First-principles data

| formula | symmetry | system | lab value | functional | remark | result |
|---|---|---|---|---|---|---|
| LuHfN2 | P4/mmm | element: Hf | - | r2SCAN, harmonic, at constant volume | - | harmonic phonon specific heat Cph at 298 K using the r2SCAN functional 80.0 J/(mol K) |
| VMoP2 | P63/mmc | in the unit cell of MnMoP2 | - | PBEsol+DMFT | - | γel 7.544 mJ/(mol K²) |
| YAgIn | P-6m2 | - | - | r2SCAN | - | ΔE_hull 12 meV atom⁻¹; cohesive energy 3.63 eV/atom; electronic density of states at the Fermi level N(EF) 0.64 per eV per atom; Sommerfeld parameter γ from the bare DOS at EF 4.53 mJ/(mol K²); crystal density 7.32 g cm⁻³ |
| La2CuAu3Sn4 | P-4m2 | - | - | r2SCAN | - | ΔE_hull 8 meV atom⁻¹; cohesive energy 4.13 eV/atom; electronic density of states at the Fermi level N(EF) 0.40 per eV per atom; Sommerfeld parameter γ from the bare DOS at EF 9.4 mJ/(mol K²); crystal density 9.80 g cm⁻³; formation energy with SOC -0.631 eV/atom |
| HfS | P63/mmc | - | - | r2SCAN | - | ΔE_hull 144 meV atom⁻¹; cohesive energy 6.20 eV/atom; electronic density of states at the Fermi level N(EF) 0.33 per eV per atom; Sommerfeld parameter γ from the bare DOS at EF 1.54 mJ/(mol K²); crystal density 10.31 g cm⁻³; formation energy with SOC -1.542 eV/atom |
| RuSi | P4/nmm | - | - | r2SCAN | - | lowest zone-center optical phonon frequency (negative if imaginary) 148.0 1/cm; average linear CTE at room temperature 5.910 ×10⁻⁶ K⁻¹; average Grüneisen parameter at room temperature 1.387; molar heat capacity at constant pressure and 300 K 43.82 J/(mol K); S at 298.15 K 47.16 J/(mol K) |
| YFe2Si2 | I4/mmm | - | - | PET-OMAD-S (machine-learned potential) | - | lowest zone-center optical phonon frequency (negative if imaginary) 158.5 1/cm; average linear CTE at room temperature 8.328 ×10⁻⁶ K⁻¹; average Grüneisen parameter at room temperature 1.437; molar heat capacity at constant pressure and 300 K 108.75 J/(mol K); S at 298.15 K 118.85 J/(mol K) |
| Ag3WBr2Cl6 | C2/m | - | - | r2SCAN+U+rVV10 | - | ΔE_hull 16 meV atom⁻¹; electronic density of states at the Fermi level N(EF) 0.36 per eV per atom; Sommerfeld parameter γ from the bare DOS at EF 10.3 mJ/(mol K²); crystal density 4.93 g cm⁻³; D(EF) with spin-orbit interaction 0.37 per eV per atom |
| amorphous Mo–Ti–W–B (44 at.% Mo, 10 at.% Ti, 6 at.% W and 40 at.% B) | - | - | - | r2SCAN | a learned potential made the glass | vibrational entropy (300 K) 2.61 k_B per atom; zero-point energy per atom 61.3 meV atom⁻¹ |
| chalcopyrite CuGaTe2 | I-42d | - | - | r2SCAN | - | average Grüneisen parameter at room temperature 1.078; molar heat capacity at constant pressure and 300 K 96.84 J/(mol K); S at 298.15 K 160.56 J/(mol K) |
| La2Hf2O7 pyrochlore | - | element: La | standard entropy 246.9 J/(mol K) (298.15 K, adiabatic calorimetry) | r2SCAN, harmonic | - | first phonon band gap edge ratio from r2SCAN (upper/lower, 1 when there is no gap) 1.06; zero-point energy (ZPE) calculated with r2SCAN 57.3 meV atom⁻¹; DFT (r2SCAN) vibrational entropy at T = 298 K 255 J/(mol K); average vibrational frequency of La (r2SCAN) 129 1/cm; lanthanum mean force constant ⟨F⟩ calculated with r2SCAN 187 N/m; 1D u_rms(La) at 0 K (r2SCAN) 0.0351 Å |
| SrPd2As2 | I4/mmm | - | heat capacity 124 J/(mol K) (300 K, relaxation calorimetry) | PET-OMAD-S (machine-learned potential) | - | lowest zone-center optical phonon frequency (negative if imaginary) 26.52 1/cm; average linear CTE at room temperature 18.47 ×10⁻⁶ K⁻¹; average Grüneisen parameter at room temperature 2.286; molar heat capacity at constant pressure and 300 K 125.10 J/(mol K); S at 298.15 K 210.10 J/(mol K) |
| SrScSi4 | Pbam | - | - | r2SCAN | - | ΔE_hull 103 meV atom⁻¹; cohesive energy 4.48 eV/atom; electronic density of states at the Fermi level N(EF) 0.41 per eV per atom; Sommerfeld parameter γ from the bare DOS at EF 5.88 mJ/(mol K²); crystal density 3.35 g cm⁻³ |
| TiCoGeSi | Pmn21 | (100) slab, 3.8 Å thin film | - | PBEsol+DMFT | - | γel 19.428 mJ/(mol K²) |
| NbAu2 | P6/mmm | at 4 GPa | - | PBEsol+DMFT | - | γel 2.310 mJ/(mol K²) |
| Rh2GaAs | P21/c | - | - | r2SCAN | - | ΔE_hull 61 meV atom⁻¹; cohesive energy 4.72 eV/atom; electronic density of states at the Fermi level N(EF) 0.41 per eV per atom; Sommerfeld parameter γ from the bare DOS at EF 3.88 mJ/(mol K²); crystal density 9.49 g cm⁻³ |
| CoPdB2 | P21/c | [010] axis strained uniaxially by -2% | - | PBEsol+DMFT | - | γel 6.340 mJ/(mol K²) |
| cubic perovskite PbVO3 | - | - | - | PBEsol+DMFT | - | γel 8.175 mJ/(mol K²) |
| WIr2 | Cmcm | - | - | r2SCAN | - | ΔE_hull 23 meV atom⁻¹; cohesive energy 7.75 eV/atom; electronic density of states at the Fermi level N(EF) 0.59 per eV per atom; Sommerfeld parameter γ from the bare DOS at EF 4.17 mJ/(mol K²); crystal density 21.53 g cm⁻³; formation energy with SOC -0.339 eV/atom |
| CrTaO5 | Pnma | - | - | r2SCAN+U | - | ΔE_hull 74 meV atom⁻¹; electronic density of states at the Fermi level N(EF) 0.16 per eV per atom; Sommerfeld parameter γ from the bare DOS at EF 2.59 mJ/(mol K²); crystal density 4.57 g cm⁻³; formation energy with SOC -2.418 eV/atom |
| MnO2 | I4/m | - | MnO2 (pyrolusite, β, P42/mnm): standard entropy 53.05 J/(mol K) | r2SCAN+U | - | vibrational entropy at 50 K 0.9 J/(mol K); vibrational entropy at 100 K 5.7 J/(mol K); vibrational entropy at 200 K 21.6 J/(mol K); vibrational entropy at 298 K 38.7 J/(mol K); vibrational entropy at 600 K 81.0 J/(mol K); vibrational entropy at 1000 K 116.7 J/(mol K) |
| TiTaNi2Al2Si2 | Pmm2 | - | - | PBEsol+DMFT | - | γel 20.208 mJ/(mol K²) |
| Ba4LuIr3O12 | R-3m | - | - | r2SCAN | - | ΔE_hull 0.0 meV atom⁻¹; cohesive energy 5.64 eV/atom; electronic density of states at the Fermi level N(EF) 0.37 per eV per atom; Sommerfeld parameter γ from the bare DOS at EF 17.4 mJ/(mol K²); crystal density 8.61 g cm⁻³; formation energy with SOC -2.257 eV/atom |
| Fe3Si | Pm-3m | - | Fe3Si (cubic, Fm-3m): density 7.23 g/cm³ | r2SCAN | - | ΔE_hull 14 meV atom⁻¹; cohesive energy 4.87 eV/atom; electronic density of states at the Fermi level N(EF) 0.48 per eV per atom; Sommerfeld parameter γ from the bare DOS at EF 4.56 mJ/(mol K²); crystal density 6.98 g cm⁻³ |